Compound	Space group	Method	Result	lab value
In2PN	P-4m2	DFT (PBEsol)	G_Hill 35.23 GPa; E_Hill 93.62 GPa; highest Gamma-point phonon wavenumber of the calculated cell 453.5 cm⁻¹; E_mix (ref. InP and InN, both F-43m) 144.8 meV/atom; polycrystalline Poisson's ratio ν (Hill average) 0.329; longitudinal wave velocity of the polycrystalline aggregate 4.925 km/s	-
Al2PSb	P3m1	DFT (PBEsol)	G_Hill 33.94 GPa; E_Hill 86.80 GPa; single-crystal elastic constant C11 114.6 GPa; single-crystal elastic constant C12 44.15 GPa; single-crystal elastic constant C13 33.77 GPa	-
zinc blende LiI	-	DFT-LDA	G_Hill 5.08 GPa; E_Hill 13.99 GPa; energy difference ΔE vs. the rock salt (B1) structure 22.25 meV/atom; polycrystalline Poisson's ratio ν (Hill average) 0.376; longitudinal wave velocity of the polycrystalline aggregate 2.624 km/s	LiI (Fm-3m): Poisson's ratio 0.264 (single crystal, 300 K), longitudinal speed of sound 2.85 km/s (298 K); LiI (NaCl structure, Fm-3m): shear modulus 10.89 GPa (polycrystal, 298 K, Voigt-Reuss-Hill average of single-crystal constants, from single-crystal elastic constants), Young's modulus 27.45 GPa (polycrystal, 298 K, Voigt-Reuss-Hill average of single-crystal constants, from single-crystal elastic constants)
InTaCl8	P2	PET-OMat-S+D3(BJ) (machine-learned potential)	G_Hill 5.56 GPa; E_Hill 13.99 GPa; polycrystalline Poisson's ratio ν (Hill average) 0.258	-